formula  symmetry  method  remark  bulk modulus [GPa]  measured
AuBaP  P63/mmc  r2SCAN+rVV10  -  68  -
Re3Ba5O15Cl  P63cm  r²SCAN  -  58  -
C14 Laves phase Fe2Ta  -  r²SCAN  -  194  -
Ba2YCu5S6  C2/m  r²SCAN  -  62  -
BiSr4As2  I-42d  r2SCAN+rVV10  -  38  -
α-quartz GeO2  P3121  r²SCAN  -  41  bulk modulus = 39.1 GPa (quartz structure, isothermal, neutron diffraction compression)
Ti2ZrMg3N6  C2/m  r²SCAN  -  205  -
InY  Cmcm  r²SCAN  -  61  -
FeOCl  Pmmn  PBE+D3, Reuss's bound, as under hydrostatic pressure  D3 may have made this false  23  bulk modulus = 45 GPa (FeOCl type, 6 K, XRD equation of state)
Rh6ScY4Ge6  Im-3m  r²SCAN  -  131  -
K3NO4  Pnma  r²SCAN  -  42  -
PdNb6W  I4/mmm  HSE  -  206  -
Y4NO3  Pm-3m  r²SCAN  -  166  -
In3SbTe2  Immm  r2SCAN+rVV10  -  54  -
Ag4Sc3Si4  Immm  r²SCAN  -  89  -
NbSr3Ba3O8  R-3m  r²SCAN  -  77  -